Simulation summary

DFT (LDA) gives ordered Mg0.4Zn0.6O in #44 (+1% (001) biaxial strain, out-of-plane dimension fixed) a mean electron effective mass of 0.24 electron masses.

DFT-r2SCAN predicts that CaCl2F8 in #124 has a density of 2.53 g/cm³, an energy above competing phases of 44 meV/atom and a cohesive energy of 2.67 eV/atom.

rev-vdW-DF2 predicts that a 2D form of InSe (bilayer, parallel stacking, Se over In) has a binding energy of the two layers of 0.264 J/m².

r2SCAN+rVV10 predicts that CsPbSn4 in P6/mmm has a volume of 34 Å³ per atom.

Experimentally, SiO2 (P42/mnm) has a volume of 7.75 Å³/atom (diffraction). MACE-MPA-0 (machine-learned potential) predicts that stishovite (SiO2) in P42/mnm has a volume of 8 Å³ per atom.

When unstrained Ta (Im-3m) is measured, the density is 16.6 g/cm³ (bulk). DFT-PBEsol predicts that Ta in #229 ((001) plane strained biaxially by +0.5%) has a density of 16.96 g/cm³, a mean distance to the nearest neighbour of 2.845 Å, a shortest distance from Ta to its first shell of neighbours of 2.845 Å, a longest distance from Ta to its first shell of neighbours of 2.845 Å and a strain normal to the (001) plane of -0.571 %.

HSE06@PBE gives rocksalt MgS a theoretical band gap of 3.9 eV.

DFT-r2SCAN gives Y4Rh4Si7 in #63 a volume of 18 Å³ per atom.

r2SCAN+U gives LiDy4CoO8 in #12 (remark: 4f levels left out) a theoretical band gap of 2.9 eV.

When TiH2 (I4/mmm) is measured, a = 4.44 Å (ε, face-centred tetragonal, face-centred tetragonal cell, cathodically formed hydride layer) and the density is 3.9 g/cm³ (tetragonal). DFT-PBEsol gives ε-TiH2 a lattice constant a of 3.177 Å, a lattice constant c of 4.135 Å, a density of 3.968 g/cm³, a mean distance to the nearest neighbour of 1.895 Å, a shortest distance from H to its first shell of neighbours of 1.895 Å and a longest distance from H to its first shell of neighbours of 2.247 Å.

DFT-PBE predicts that ThRh2Zn2 in #139 has a net magnetic moment of 0.0 μB per atom.

r2SCAN+rVV10 predicts that MgCoGe in #129 has a density of 5.74 g/cm³, a cohesive energy of 3.84 eV/atom and a states at Fermi level of 0.41 per eV per atom.

DFT-r2SCAN predicts that Li2PtCd in #216 has a net magnetic moment of 0.0 μB per atom.

r2SCAN with spin-orbit coupling predicts that tetragonal SnF2 has a spin splitting at the valence edge in r2SCAN of 0.000 meV, a Rashba coefficient of the valence edge in r2SCAN of 0.01 eV Å, a spin splitting at the conduction edge in r2SCAN of 0.000 meV and a valley splitting of the valence edge in r2SCAN of 0.000 meV.

Experimentally, CuAlS2 (I-42d) has a hole mass of 1.1 m_e (single crystal, heavy holes, topmost valence band V1, from exciton translation mass 1.0-1.3, exciton reflectivity analysis). DFT-r2SCAN gives chalcopyrite CuAlS2 in #122 a hole mass in the heaviest direction of 1.93 mₑ, a density-of-states mass of the holes of 1.52 mₑ, a holes' distance to the next band at their edge of 0.17 eV and a holes' least distance to the next band, among the states near their edge of 0.09 eV.

Experiment gives HfB (Pnma) a density of 12.19 g/cm³ (orthorhombic). DFT-r2SCAN predicts that B27 HfB has a density of 12.18 g/cm³, a cohesive energy of 7.10 eV/atom and a states at Fermi level of 0.377 per eV per atom.

Measurements on Zn (P63/mmc) find a volume of 15.21 Å³/atom (diffraction). MACE-MPA-0 (machine-learned potential) predicts that hcp Zn in #194 has a volume of 15 Å³ per atom.

DFT-PBE gives Ba4Bi2O in #107 a volume of 38 Å³ per atom.

When Al (Fm-3m) at ambient pressure is measured, the plasma energy is 14.76 eV (Drude parameter) and the product of resistivity and mean free path is 7.6 10⁻¹⁶ Ω m² (single crystal, by Fuchs' model, residual resistivity against thickness). DFT-r2SCAN gives Al (under an applied pressure of 5 GPa) a density of states within about 0.2 eV of the Fermi level of 0.339 states/eV per atom, a mean Fermi velocity of 15.35 10⁵ m/s, a Drude plasma energy (mean over directions) of 12.37 eV and a resistivity times mean free path, ρλ (mean over directions) of 5.393 10⁻¹⁶ Ω m².

PET-OMAD-S (machine-learned potential) gives BeZnS2 in #115 (-1.2% [100] uniaxial strain) a mean lattice thermal conductivity at 300 K of 31.34 W/(m K), a lattice thermal conductivity across the c axis at 300 K of 35.72 W/(m K), a lattice thermal conductivity along the c axis at 300 K of 22.59 W/(m K) and a mean lattice thermal conductivity at 300 K with a single isotope of each element of 35.00 W/(m K).

DFT-r2SCAN predicts that RhPdAs in #62 has a density of 10.46 g/cm³, an energy above competing phases of -33 meV/atom, a cohesive energy of 4.63 eV/atom and a states at Fermi level of 0.19 per eV per atom.

As measured, Na3Hg2 (P42/mnm) has a volume of 28.31 Å³/atom (diffraction). DFT-r2SCAN gives Na3Hg2 in P42/mnm a volume of 27 Å³ per atom.

DFT-r2SCAN gives Cs2AgClF8 in #71 a density of 4.24 g/cm³, an energy above competing phases of 11 meV/atom and a cohesive energy of 2.78 eV/atom.

r2SCAN+rVV10 gives NbVS4Br4 in #5 (remark: without LO-TO splitting) a highest zone-center phonon frequency of 606 cm⁻¹.

DFT-PBEsol predicts that ordered Hf0.5Zr0.5VN2 in #123 has a lowest optical phonon at the zone centre (negative if imaginary) of 97.47 cm⁻¹.

In experiments on AuCd (phase not stated), the formation enthalpy is -9.28 kcal/mol (298.15 K). DFT-r2SCAN gives AuCd in #191 a formation energy of -0.2 eV per atom.

DFT-PBE predicts that TaMnNi2 in #139 has a net magnetic moment of 0.6 μB per atom.

SevenNet-0 (machine-learned potential) gives FeB-type TiSi a volume of 15 Å³ per atom.

r2SCAN+U+rVV10 gives Cr(OH)F2·H2O in #9 a density of 2.89 g/cm³.

Experimentally, ScAg4 (I4/m) has a volume of 17.58 Å³/atom (diffraction). DFT-PBEsol gives ScAg4 in #87 a volume of 17 Å³ per atom.

a learned potential, harmonic, on a structure that the potential relaxed and DFT didn't predicts that RbTe4 in #14 has a lowest optical phonon at Γ (negative if imaginary) by a learned potential of 12 cm⁻¹, a highest phonon at Γ without the LO shift by a learned potential of 179 cm⁻¹, a lowest phonon among the waves that double the cell (negative if imaginary) by a learned potential of 10 cm⁻¹, a most imaginary phonon (negative, or 0 if there is none) by a learned potential of 0 cm⁻¹, a top of the phonon spectrum by a learned potential of 180 cm⁻¹ and a mean phonon frequency by a learned potential of 81 cm⁻¹.

DFT-PBEsol gives Sc2TcIn in #123 a phonon-limited resistivity at 300 K along the best direction of 23.76 μΩ cm, a ratio of the highest to the lowest resistivity by direction of 1.22, a phonon-limited resistivity at 77 K by Ziman's formula of 4.26 μΩ cm, a rise of the phonon-limited resistivity with temperature at 300 K of 0.36 % per K, a Drude lifetime of the electrons at 300 K of 8.2 fs and a plasma energy in PBEsol of 4.86 eV.